Computed values

MgZn2O3 [I4/mmm], at 4.5 GPa by v2-sregTM => computed band gap 1.86 eV; vs measured: MgZn2O3 (alloy, P63mc): band gap = 3.99 eV (film, optical transmission)
AgBi2US6 [R3] by HSE06 => computed band gap 2.18 eV
Ba3Ta4TcO15 [P4/mbm] by HSE06 => computed band gap 1.18 eV
GaAl4Sb5 [I-4m2, no. 119] by HSE06 => computed band gap 1.51 eV; vs measured: Al0.8Ga0.2Sb (alloy, F-43m): band gap = 1.49 eV (300 K, cast ingot, p-type 8.6e17 to 2.8e18 cm-3, optical)
CoCu3Ni3 [Imm2, no. 44] by HISS => computed band gap 0.00 eV
Al5Sb3Te3 [Pmm2, no. 25] by DD-r2SCANH with spin-orbit coupling => computed band gap 1.69 eV
SnSTe [F-43m, no. 216] by r²SCAN => computed band gap 0.00 eV
La3MnSb5 [P6_3/mcm, no. 193] by EV93 => computed band gap 0.00 eV